Simulation summary

A (010) thin film of GaAl$_2$P$_3$ (about 12 Å thick ({110} on the underlying cubic axes)) was studied in HSE06@PBE, where its ionisation energy equals 6.02 eV.

Within DFT-PBEsol, BeH2 (space group P42/mnm) is found to have an elastic stiffness c33 of 255.8 GPa, an elastic stiffness c44 of 68.63 GPa, a ν$_H$ of 0.188, a polycrystalline P-wave velocity of 12.70 km s⁻¹, a polycrystalline shear wave velocity of 7.869 km s⁻¹ and a Debye temperature from elastic wave velocities of 1458 K.

Cs$_2$CuInBr$_6$ (space group #139) was studied in HSEsol, where its calculated electronic band gap equals 1.29 eV.

Within Boltzmann equation in r2SCAN+rVV10, NaCl-type NaI (temperature: 300) is found to have a mean phonon thermal conductivity κ$_{ph}$ at 300 K calculated using r2SCAN with van der Waals corrections of 2.14 W/(m K), a lowest principal lattice thermal conductivity at 300 K from the phonon Boltzmann equation with r2SCAN force constants of 2.14 W/(m K), a lattice thermal conductivity anisotropy ratio κ$_{max}$/κ$_{min}$ at 300 K (BTE, r2SCAN) of 1.00, a r2SCAN BTE mode-averaged phonon linewidth normalized by frequency at 300 K of 7.6 % and an off-diagonal share of the lattice thermal conductivity at 300 K from r2SCAN Boltzmann transport of 3 %. Measurements on it find a thermal conductivity of 1.8 W/(m K) (300 K).